First-principles data

DFT (PBEsol) predicts that NbFeSb (niobium iron antimonide) (space group F-43m) (under 3 GPa) has a lowest optical phonon at the zone centre (negative if imaginary) of 218.1 cm⁻¹, a mean linear thermal expansion coefficient at 300 K of 6.020 10⁻⁶/K, a mean Grüneisen parameter at 300 K of 1.586, a heat capacity at constant pressure at 300 K of 68.70 J/(mol K) and an entropy at 298.15 K of 81.78 J/(mol K). In experiments on NbFeSb (F-43m) at ambient pressure, the linear thermal expansion coefficient is 9 10⁻⁶/K (polycrystal, 99% dense, 300 to 1073 K, push-rod dilatometer).
DFT (PBEsol) predicts that SrAlSiH (space group P3m1) has a lowest optical phonon at the zone centre (negative if imaginary) of 159.2 cm⁻¹, a mean linear thermal expansion coefficient at 300 K of 13.05 10⁻⁶/K, a thermal expansion coefficient across the c axis at 300 K of 7.086 10⁻⁶/K, a thermal expansion coefficient along the c axis at 300 K of 24.98 10⁻⁶/K, a mean Grüneisen parameter at 300 K of 1.154 and a heat capacity at constant pressure at 300 K of 73.96 J/(mol K).